Compound	Symmetry	System	experiment	Theory	Result
CuAgIrRu	P3m1	-	-	PBEsol	lowest optical phonon at the zone centre (negative if imaginary) 58.66 cm⁻¹; resistivity from phonons at 300 K (in the basal plane) 12.00 μΩ cm; resistivity from phonons at 300 K (along c) 16.57 μΩ cm; electron-phonon coupling constant λ 0.401; electrons' mean free path at 300 K 6.691 nm
BiInAu	P4/nmm	-	-	PBEsol	lowest optical phonon at the zone centre (negative if imaginary) 46.96 cm⁻¹
Al4PAsSb2	P3m1	-	-	r2SCAN	lowest optical phonon at the zone centre (negative if imaginary) 45.60 cm⁻¹
CaC2 (calcium carbide)	I4/mmm	+2.4% isotropic strain within the (100) plane	-	PET-OMAD-S (machine-learned potential)	lowest optical phonon at the zone centre (negative if imaginary) 216.0 cm⁻¹
anti-NiAs-type niobium nitride	-	+1% isotropic strain within the (0001) plane	-	PBE	lowest optical phonon at the zone centre (negative if imaginary) 158.5 cm⁻¹
MoWC	I-4m2	-	-	r2SCAN	lowest optical phonon at the zone centre (negative if imaginary) 128.0 cm⁻¹
hcp Ag	P63/mmc	at 3 GPa	-	SCC-DFTB (tight binding)	lowest optical phonon at the zone centre (negative if imaginary) 38.86 cm⁻¹
B1 zirconium nitride	-	-3% isotropic strain within the (001) plane	unstrained ZrN (Fm-3m): electron–phonon coupling constant 0.6266 (by McMillan's formula); unstrained ZrN (NaCl type, Fm-3m): resistivity 14 μΩ cm; unstrained ZrN (rock-salt, Fm-3m): resistivity 13.6 μΩ cm (bulk, approximate)	r2SCAN	lowest optical phonon at the zone centre (negative if imaginary) 452.5 cm⁻¹; resistivity from phonons at 300 K (in the basal plane) 10.93 μΩ cm; resistivity from phonons at 300 K (along c) 18.33 μΩ cm; electron-phonon coupling constant λ 0.848; electrons' mean free path at 300 K 5.417 nm